Calculated properties

Crystal & Space group & System & Theory & Remark & Result & lab value \\
\hline
Ag2Ga2SSe3 & C2 & - & GGA-PBEsol & - & cell volume per atom 23.3 Å3/atom & - \\
MnRu$_2$Se$_5$ & #29 & - & r2SCAN+rVV10 & - & net magnetization 0.00 μ_B/atom & - \\
amorphous C35B30N24Si11 at 2.765 g/cm³ & - & - & r2SCAN+rVV10 & a learned potential made the glass; this method failed its lab check; its conductivities tend to be low & κ$_{AF}$ at room temperature 1.60 W m-1 K-1; thermal diffusivity (300 K) 0.726 mm²/s & - \\
TiV4Ru5 & P4/mmm & - & r²SCAN & - & electric field gradient V$_{zz}$ at Ti 0.24 ×10²¹ V/m²; titanium electric field gradient (EFG) asymmetry parameter 0.00; Ti NQCC (absolute value) 1.42 MHz; highest Ti NQR frequency 0.304 MHz & - \\
PuCo2Si2 & I4/mmm & (103) surface, ending in Co over Si & r²SCAN & - & local moment on the plutonium atoms nearest the surface 4.91 Bohr magnetons & - \\
BaF$_{11}$Y$_3$ & #2 & - & HSE06 & - & calculated band-gap energy 9.49 eV & - \\
C5H9N5S & P21/c & - & r2SCAN+rVV10 & - & cell volume per atom 8.8 Å3/atom & volume 9.12 Å³/atom (120 K, diffraction) \\
Ge$_2$Na$_4$Se$_5$ & #2 & (123) surface, 0.5 Se (out of Na$_4$Se$_5$) termination above Ge, Na$_4$Se$_{4.5}$ (out of Na$_4$Se$_5$) and Ge & r2SCAN+rVV10 & - & surface energy σ 0.47 J/m^2 & - \\
H$_{10}$Mg$_3$Rb$_4$ & #64 & Li replacing Mg (LiMg), 4a site (0, 0, 0), in equilibrium with the host's decomposition products & r2SCAN with HSE06 band edges & - & E$_{form}$ (E$_F$ at midgap) 1.26 eV & - \\
olivine FeO$_4$P & #62 & - & HSE06 & - & ε$_∞$ 3.56; index of refraction 1.89; optical birefringence 0.053; reflectivity below the band gap 0.094; electronic polarizability α$_e$ 7.56 Å³ per formula unit & refractive index 1.89 (heterosite, at 589 nm, middle principal value, natural mineral, may contain Mn) \\
As$_2$CNZr$_4$ & #164 & - & r²SCAN & - & mean Bader charge on zirconium atoms 1.77 e; mean Bader charge on carbon atoms -2.17 e; mean Bader charge on arsenic atoms -1.48 e; mean Bader charge on nitrogen atoms -1.96 e & - \\
FePdRh & #129 & (110) surface, 5.7 Å thin film & HSE12 & doubtful: it includes the strain energy of another functional's geometry & surface energy σ 1.79 J/m^2 & - \\